Computed values

trigonal NaLiZnSe₂ [#156] by DFT-PBEsol => volume 20.5 Å³ per atom
monoclinic K₃Ni₂SbO₆ [#12] by r2SCAN+U shifted to the HSE06 gap => onset of direct absorption at 1 per μm 5.03 eV, calculated onset above band gap 0.80 eV, onset of direct absorption at 10 per μm 5.22 eV, direct absorption at 589 nm 0.00 per μm, efficiency of an ideal solar cell 0.5 μm thick by direct absorption 0.0 %
monoclinic Ca₂Fe₃Al₉ [#15] by DFT-r2SCAN => states at the Fermi level per eV per atom of its element (Ca 3d) 0.39, states at the Fermi level per eV per atom of its element (Fe 3d) 1.08, states at the Fermi level per eV per atom of its element (Al 3p) 0.21
La2Pt3Zn2 [Cmcm] by DFT-r2SCAN => colour CIELAB (L*) 75, colour CIELAB (a*) 7, colour CIELAB (b*) 0.00, colour CIELAB (C*) 7
tetragonal Sc₂RuIr [#123] by DFT-r2SCAN => volume 16.4 Å³ per atom
GaSbS3 [Pnma], holes by r2SCAN with spin–orbit coupling => Seebeck coefficient at 600 K (doping 1e+18 per cm³) 742 μV/K, Seebeck coefficient at 600 K (doping 1e+19 per cm³) 543 μV/K, Seebeck coefficient at 600 K (doping 1e+20 per cm³) 345 μV/K, Seebeck coefficient at 600 K (doping 1e+21 per cm³) 151 μV/K
orthorhombic Sc₃ZnS [#63] by vdW-DF2 (remark: doubtful: it includes the strain energy of another functional's geometry) => formation energy -0.91 eV per atom
orthorhombic Ba₂BN₂F [#62], vacancy on the B sublattice by r2SCAN with HSE06 band edges => zero phonon line (hole capture at charge 0) 2.37 eV, relaxation energy (hole capture at charge 0) 0.72 eV, mean phonon energy (hole capture at charge 0) 38 meV, lower bound on the Huang Rhys factor (hole capture at charge 0) 19.1, classical barrier to nonradiative capture (hole capture at charge 0) 0.94 eV, emission peak if radiative (hole capture at charge 0) 1.65 eV
monoclinic TiPt₂Al₅ [#10] by rMS-RPBEl => formation energy -0.58 eV per atom
Ti3TlN [Pm-3m] by DFT-r2SCAN => calculated band gap 0.00 eV
fluorapatite (Ca₅(PO₄)₃F) by DFT-HSE06 => volume 12.6 Å³ per atom; vs expt.: volume 12.51 Å³/atom (diffraction)
tetragonal YbAgF₄ [#140] by DFT-r2SCAN => electron density of states mass 48 m_e, effective density of conduction states at 300 K 8.4e+21 per cm³, distance to the next conduction band of its spin 2.46 eV, hole mass 7.9 m_e, hole density of states mass 20 m_e, effective density of valence states at 300 K 2.2e+21 per cm³
rhombohedral Mn₂Cu₄InSn [#166] by DFT-r2SCAN => colour CIELAB (L*) 75, colour CIELAB (a*) 2, colour CIELAB (b*) 1, colour CIELAB (C*) 2
orthorhombic La₂CuInS₅ [#36], at 300 K by DFT-r2SCAN => median free path (heat carriers) 29 nm, median speed (heat carriers) 2.3 km/s, median lifetime (heat carriers) 11 ps
Fe3CoAs4 [Pm] by DFT-r2SCAN => largest spin moment within a sphere 2.24 μB
GaHfSe [P4/nmm] by DFT-r2SCAN => field gradient Vzz (Ga) -11.6 ×10²¹ V/m², field gradient's asymmetry (Ga) 0.00, quadrupole coupling size (Ga) 47.8 MHz, highest NQR line (Ga) 23.9 MHz, field gradient Vzz (Hf) -4.03 ×10²¹ V/m², field gradient's asymmetry (Hf) 0.00
triclinic C₈H₅BF₃IO₄ [#2] by r2SCAN+rVV10 => electrons per atom (filled shells, O 2p) 4.7, band centre from the valence band top (filled shells, O 2p) -3.85 eV, electrons per atom (filled shells, I 5p) 3.8, band centre from the valence band top (filled shells, I 5p) -3.14 eV, electrons per atom (filled shells, F 2p) 5.1, band centre from the valence band top (filled shells, F 2p) -5.90 eV
monoclinic Cs₂Ac₂ZrSe₆ [#12], Ba substituting for Cs by r2SCAN+rVV10 with HSE06 band edges (remark: further charges may be stable) => emission width at 300 K (hole capture at charge 0) 0.34 eV
BaAu2SnSeS3 [P1] by HSE06 with spin–orbit coupling => undoped conductivity over relaxation time (900 K) 0.00056 ×10¹⁸ per Ω m s
tetragonal MnAgIn₂Se₄ [#121], P substituting for Se, 1 in 16 by PBEsol+DMFT => largest lasting moment of a d shell in the paramagnet 4.399 μB, largest instantaneous moment of a d shell 4.448 μB
hexagonal CePdTl [#189] by DFT-r2SCAN => magnetic moment 0.00 μB per atom
monoclinic Cu₂BeSnTe₄ [#7] by r2SCAN+rVV10 => density 5.97 g/cm³, energy above competing phases 23 meV/atom, cohesive energy 3.42 eV/atom
cubic PtAg₃ [#221], +2% biaxial strain in the (111) plane by HSE12s => density of states within about 0.2 eV of the Fermi level 0.232 states/eV per atom, energy relative to the unstrained cell 7.437 meV/atom, mean in-plane stress, positive in tension 3.515 GPa
monoclinic MnCrS₄ [#10] by r2SCAN+rVV10 => electrons per atom (filled shells, Mn 3d) 5.3, band centre from the Fermi level (filled shells, Mn 3d) -3.42 eV, electrons per atom (filled shells, Cr 3d) 4.8, band centre from the Fermi level (filled shells, Cr 3d) -2.30 eV, electrons per atom (filled shells, S 3p) 4.5, band centre from the Fermi level (filled shells, S 3p) -3.04 eV
triclinic Fr₃CoF₆ [#2] by r2SCAN+U => distance to the next valence band of its spin 0.00 eV
cubic ZrTiTa₂ [#216] by DFT-r2SCAN => unscreened plasma energy of free electrons 5.75 eV, lowest plasmon 13.12 eV, plasmonic quality −ε1/ε2 at 633 nm 0.35, sunlight absorbed by an opaque piece 38 %, daylight through a 10 nm film 39 %, mean interband ε2 from 800 to 2500 nm 35
tetragonal BaHg₂F₆ [#139] by r2SCAN+U => density 7.57 g/cm³, energy above competing phases 45 meV/atom
AlSiOxNy glass (Al:Si = 57:43, O:N = 61:39) by a learned potential => density 2.860 g/cm³, number density 85.069 atoms/nm³, mean coordination of the cations 4.162
hexagonal Mg₂Ga [#194] by DFT (LDA) => density of states within about 0.2 eV of the Fermi level 0.352 states/eV per atom
monoclinic K₂PbCl₄ [#12] by DFT-r2SCAN => volume 31.3 Å³ per atom
orthorhombic Sr₃MgGeN₄ [#52] by DFT-HSE06 => electronic permittivity 5.00, refractive index 2.24, birefringence 0.039, reflectance below the gap 0.146, electronic polarisability 20.1 Å³ per formula unit
monoclinic Sr₂CaWO₆ [#12] by DFT-HSE06 => calculated band gap 4.55 eV; vs expt.: Sr2CaWO6 (double perovskite, P21/c): band gap 3.51 eV (powder, optical gap quoted from earlier work)